Simulation summary

With r2SCAN, we obtain for trigonal Li₂Pb₂Te₃ (P3̄m1) an average volume per atom of 30.3 Å^3/atom.

With r2SCAN, we obtain for AlB2-type TiB₂ (P6/mmm) an average volume per atom of 8.5 Å^3/atom. As measured, TiB2 (P6/mmm) has a volume of 8.59 Å³/atom (diffraction).

Calculations on tetragonal Fe₇NiN₂ (P4mm) with r2SCAN yield an average volume per atom of 10.7 Å^3/atom.

Calculations on B2 NaCl (Pm3̄m) with r2SCAN+rVV10 yield an average volume per atom of 20.3 Å^3/atom. As measured, NaCl (Fm-3m) has a volume of 22.43 Å³/atom (298 K, diffraction).

Calculations on monoclinic TiBrCl (C2/m) with r2SCAN yield an average volume per atom of 23.8 Å^3/atom.

Calculations on trigonal Ni₂PdBr₆ (P3̄1m) with r2SCAN+rVV10 yield an average volume per atom of 23.9 Å^3/atom.

With PET-OMAD-S (machine-learned potential), we obtain for rock-salt PbSe (Fm3̄m) an average volume per atom of 28.4 Å^3/atom. Experimentally, it has a volume of 28.71 Å³/atom (diffraction).

Calculations on cubic LiScIrGa (F4̄3m) with r2SCAN yield an average volume per atom of 15.3 Å^3/atom.

Calculations on NbTa2CN2 (P-6m2) with PET-OMat-S (machine-learned potential) yield an average volume per atom of 11.2 Å^3/atom.

With r2SCAN+rVV10, we obtain for rhombohedral PbGeF₆ (R3̄) an average volume per atom of 12.3 Å^3/atom.

Calculations on orthorhombic perovskite NaTaO₃ (Pnma) with r2SCAN yield an average volume per atom of 11.7 Å^3/atom. In experiments on it, the volume is 12.54 Å³/atom (diffraction).

With PBEsol, we obtain for tetragonal La₃Th (I4/mmm) an average volume per atom of 32.4 Å^3/atom.

With r2SCAN, we obtain for tetragonal MnIrZn (I4mm) an average volume per atom of 13.8 Å^3/atom.

With PET-OMat-S (machine-learned potential), we obtain for tetragonal NiAg (I4₁/amd) an average volume per atom of 14.1 Å^3/atom.

Calculations on matlockite-type BiOCl with HSE06+D3 yield an average volume per atom of 18.0 Å^3/atom. Experiment gives it a volume of 18.52 Å³/atom (diffraction).

Calculations on KTaO3 (Pm-3m) (at 15 GPa) with LDA yield an average volume per atom of 11.6 Å^3/atom. When KTaO3 (Pm-3m) at ambient pressure is measured, the volume is 12.69 Å³/atom (298 K, diffraction).